1. tetragonal YC2 (space group I4/mmm), +1% uniaxial strain along [110]: HISS calculated E_gap 0.0 eV; vs experiment: unstrained YC2 (I4/mmm): band gap 0 eV (a metal, no gap)
2. HT-PtTiGe: r²SCAN ωp 0.89 eV, RMS Fermi velocity 2.14 ×10⁵ m/s, product of electrical resistivity ρ and carrier mean free path λ 140 ×10⁻¹⁶ Ω m², ħω_p,min 0.78 eV, maximum plasma energy ħω_p 0.97 eV, resistivity scaling figure of merit ρλ for the best axis 119 ×10⁻¹⁶ Ω m²
3. GaNb2Ti (space group P4/mmm): r²SCAN interband ε2 at 0.5 eV 62, interband ε2 at 0.75 eV 70, interband ε2 at 1 eV 43, interband ε2 at 1.25 eV 35, interband ε2 at 1.5 eV 27, interband ε2 at 2 eV 31
4. Au12CrMg3 (space group P4/mmm): r²SCAN ωp 6.49 eV, RMS Fermi velocity 9.55 ×10⁵ m/s, product of electrical resistivity ρ and carrier mean free path λ 11.6 ×10⁻¹⁶ Ω m², ħω_p,min 6.26 eV, maximum plasma energy ħω_p 6.60 eV, resistivity scaling figure of merit ρλ for the best axis 11.4 ×10⁻¹⁶ Ω m²
5. In2NaSbTe2 (space group I-4m2): r²SCAN lowest ω_opt(Γ) (< 0 if imaginary) 31.75 cm^-1
6. VMnF6 (space group P-1): r²SCAN+U calculated direct gap Eg^dir 1.10 eV
7. Na2TlPO4 (space group I-42m): SevenNet-l3i5 (machine-learned potential) Hill-averaged shear modulus GH 16.57 GPa, Hill Young's modulus EH 44.53 GPa, C11 91.65 GPa, C12 33.32 GPa, C13 39.48 GPa, C33 46.42 GPa
8. HfO2 (space group Pbcn): HSE calculated direct gap Eg^dir 6.45 eV, ρ 9.49 g/cm3, formation energy ΔEcp relative to the most competing phases 22 meV per atom; vs experiment: HfO2 (phase not stated): smallest direct gap 5.9 eV; HfO2 (tetragonal, P42/nmc): density 10010 kg/m³
9. Cd3Mg2TeS4 (space group I-4m2), N_{S}, Wyckoff 4f, x = 0, y = 0.5, z = 0.64, most favourable chemical potentials for this defect: r²SCAN+rVV10 with HSE06 band edges (remark: further charges may be stable) defect formation energy at the valence band maximum (q = 0) 2.62 eV, defect formation energy at the valence band maximum (q = -1) 3.02 eV
10. BaCaZnS3 (space group Cmcm): r²SCAN E_hull 23 meV per atom, crystal binding energy relative to isolated atoms 4.35 eV/atom, ρ 3.81 g/cm3
11. Ga4HgAs4Se (space group R3m): r²SCAN+rVV10 (remark: doubtful: it includes the strain energy of another functional's geometry) formation energy from the elements -0.4 eV/atom
12. scandium carbodiimide (space group R-3c), p-type conduction: HSE06 + spin-orbit coupling absolute Seebeck coefficient S(T = 300 K) at doping level N = 1e+18 cm⁻³ 782 μV K⁻¹, absolute Seebeck coefficient S(T = 300 K) at doping level N = 1e+19 cm⁻³ 584 μV K⁻¹, absolute Seebeck coefficient S(T = 300 K) at doping level N = 1e+20 cm⁻³ 385 μV K⁻¹, absolute Seebeck coefficient S(T = 300 K) at doping level N = 1e+21 cm⁻³ 188 μV K⁻¹
13. AgCuAl2Te4 (space group I-42m), Co on Cu's site: r²SCAN+rVV10 with HSE06 band edges (remark: further charges may be stable) emission linewidth at 300 K for electron capture by the +1 charge state 0.32 eV
14. La3AcH8 (space group Pm-3m): r²SCAN interband ε2 at 0.5 eV 0.31, interband ε2 at 0.75 eV 0.06, interband ε2 at 1 eV 0.05, interband ε2 at 1.25 eV 0.03, interband ε2 at 1.5 eV 0.35, interband ε2 at 2 eV 9.7
15. Hg3SeS2 (space group Cmc21): r²SCAN+rVV10 Fermi-level density of states 0.004 per eV per atom
16. CaYBiTe2 (space group P4/nmm): r²SCAN+rVV10 ρ 6.47 g/cm3, formation energy ΔEcp relative to the most competing phases 48 meV per atom, crystal binding energy relative to isolated atoms 4.27 eV/atom, density of states at the Fermi level 0.05 per eV per atom
17. AuS2O6F2 (space group P-1): r²SCAN+rVV10 mean atoms-in-molecules (AIM) basin volume for Au 19.2 Å³, mean atoms-in-molecules (AIM) basin volume for S 3.7 Å³, mean atoms-in-molecules (AIM) basin volume for O 15.6 Å³, mean atoms-in-molecules (AIM) basin volume for F 14.6 Å³
18. CuIrHo2 (space group P21/m): r²SCAN ρph(300 K) along the best-conducting direction (r2SCAN) 29.18 uOhm cm
19. Rh2NiFe5 (space group I4/mmm): r²SCAN magnetization 2.09 T, spin polarization of the density of states at the Fermi level -61 %
20. orthorhombic strontium tin oxide (space group Pnma), p-type conduction: HSE06 + spin-orbit coupling absolute Seebeck coefficient S(T = 600 K) at doping level N = 1e+18 cm⁻³ 771 μV K⁻¹, absolute Seebeck coefficient S(T = 600 K) at doping level N = 1e+19 cm⁻³ 572 μV K⁻¹, absolute Seebeck coefficient S(T = 600 K) at doping level N = 1e+20 cm⁻³ 375 μV K⁻¹, absolute Seebeck coefficient S(T = 600 K) at doping level N = 1e+21 cm⁻³ 187 μV K⁻¹
21. Bi5InSr2 (space group I4/mmm): r²SCAN+rVV10 ωp 5.83 eV, RMS Fermi velocity 8.80 ×10⁵ m/s, product of electrical resistivity ρ and carrier mean free path λ 13.6 ×10⁻¹⁶ Ω m², ħω_p,min 5.49 eV, maximum plasma energy ħω_p 5.99 eV, resistivity scaling figure of merit ρλ for the best axis 13.3 ×10⁻¹⁶ Ω m²
22. Ru6LaGe3Si (space group P-6m2): r²SCAN Ru–Si nearest-neighbor distance 2.48 Å, Ru–Ge nearest-neighbor distance 2.51 Å, La–Ge nearest-neighbor distance 3.12 Å
23. ZnTi2ScC (space group P4/mmm): r²SCAN mean imaginary dielectric constant ε₂ due to interband transitions at wavelengths of 800 to 2500 nm 18
24. AgLiB2Se4 (space group I-4): MACE-MPA-0 (machine-learned potential) Hill-averaged shear modulus GH 21.80 GPa, Hill Young's modulus EH 58.76 GPa, C11 99.22 GPa, C12 51.39 GPa, C13 55.46 GPa, C33 67.67 GPa